Simulation summary

## tetragonal lutetium ruthenium boride (LuRu₄B₄) (space group I4₁/acd)
r2SCAN results
average volume per atom: 11.4 Å³ per atom
measured: volume = 11.43 Å³/atom (diffraction)

## tetragonal Sc-Pd-Au compound Sc₂PdAu₃ (space group P4mm)
r2SCAN results
calculated energy gap: 0.00 eV

## Cs3C14 (space group C2/m)
r2SCAN+rVV10 results
average volume per atom: 13.0 Å³ per atom

## triclinic MnAu₂(CN)₈·8H₂O (space group P-1)
r2SCAN+rVV10 results
electric field gradient (EFG) Vzz at manganese nuclei: -1.46 ×10²¹ V/m²
magnitude of the Mn quadrupole coupling constant: 11.6 MHz
max. NQR freq. (Mn): 3.42 MHz